[r2SCAN+rVV10] monoclinic potassium hexabromostannate(IV) (K2SnBr6) [Pc, No. 7]: formation energy = -1.28 eV/atom [measured: K2SnBr6 (phase not stated): formation enthalpy -1218 kJ/mol (298 K)]
[DFT (r2SCAN)] Pa2IrAs [R-3m]: formation energy = -0.99 eV/atom
[r2SCAN+rVV10] AgTaO3 [Pm-3m]: formation energy = -2.25 eV/atom
[DFT (r2SCAN)] hexagonal Ba3CaTe2S3 [P63/mcm, No. 193]: formation energy = -2.02 eV/atom
[DFT (r2SCAN)] HfTa15O35 [P1]: formation energy = -2.95 eV/atom
[DFT-PBE] tetragonal ZrTiSnSiO8 [I-4m2, No. 119]: formation energy = -2.48 eV/atom
[r2SCAN+rVV10] orthorhombic TaPt3 [Pmmn, No. 59]: formation energy = -0.77 eV/atom
[r2SCAN+rVV10] tetragonal Li2InAlS4 [I-4, No. 82]: formation energy = -1.30 eV/atom
[DFT (r2SCAN)] ScClF2 [P4/mmm]: formation energy = -3.62 eV/atom
[DFT (r2SCAN)] HfSiC2 [P-4m2] (remark: doubtful): formation energy = -0.14 eV/atom
[r2SCAN+rVV10] hexagonal YIrSn [P-62m, No. 189]: formation energy = -0.92 eV/atom
[r2SCAN+rVV10] rock-salt baria: formation energy = -2.83 eV/atom [measured: formation enthalpy -553.5 kJ/mol, or -2.868 eV/atom]
[DFT (r2SCAN)] NaTh3As4 [R-3m]: formation energy = -1.37 eV/atom
[DFT (r2SCAN)] HoAlGeO [P4/nmm]: formation energy = -1.85 eV/atom
[DFT-PBEsol] rhombohedral cadmium zirconate (CdZrO3) [R-3, No. 148]: formation energy = -2.53 eV/atom
[DFT (r2SCAN)] Na3Hg2 [P42/mnm]: formation energy = -0.23 eV/atom [measured: formation enthalpy -94.4 kJ/mol]
[revPBE] Ta9FeCoS6 [P-6] (remark: doubtful): formation energy = -0.71 eV/atom
[DFT (r2SCAN)] Li7Sn [Im-3m]: formation energy = -0.16 eV/atom
[DFT-PBEsol] tetragonal LaScNb2O8 [I-4, No. 82]: formation energy = -3.17 eV/atom
[DFT (r2SCAN)] Ti2VC2 [C2/m]: formation energy = -0.76 eV/atom
[rev-vdW-DF2] PbI2 [P63/mmc]: formation energy = -0.56 eV/atom [measured: PbI2 (P-3m1): formation enthalpy -175.5 kJ/mol, or -0.6063 eV/atom (standard enthalpy quoted from a thermochemical table)]
[r2SCAN+rVV10] monoclinic CsNaCoI4 [P21, No. 4]: formation energy = -1.04 eV/atom
[r2SCAN+U] KCrBr2F2 [P2/c]: formation energy = -2.19 eV/atom
[DFT (r2SCAN)] cubic dilithium tungstate (Li2WO4) [Fd-3m, No. 227]: formation energy = -2.40 eV/atom [measured: Li2WO4 (hexagonal, R-3): formation enthalpy -1603.7 kJ/mol (298 K)]
[r2SCAN+rVV10] Na3AlF6 [Pa-3], no spin: formation energy = -3.36 eV/atom [measured: Na3AlF6 (α, P21/c): formation enthalpy -3309.5 kJ/mol (298 K)]
[rev-vdW-DF2] alpha-tungsten monoboride [I41/amd, No. 141] (remark: doubtful: it includes the strain energy of another functional's geometry): formation energy = -0.38 eV/atom [measured: formation enthalpy -63 kJ/mol (α, tetragonal Bg α-MoB-type, 298 K)]
[DFT-PBE] orthorhombic aurous sulfate (Au2SO4) [C222, No. 21]: formation energy = -0.60 eV/atom
[DFT (r2SCAN)] tetragonal Na2FeSiS4 [I-4, No. 82]: formation energy = -1.00 eV/atom
[DFT-PBEsol] L12 Pt3Cu [Pm-3m]: formation energy = -0.11 eV/atom
[DFT (r2SCAN)] B1 yttrium monocarbide: formation energy = -0.08 eV/atom
[DFT (r2SCAN)] LiAgF3 [Im-3]: formation energy = -2.05 eV/atom
[r2SCAN+rVV10] LaMgGa [P-62m]: formation energy = -0.54 eV/atom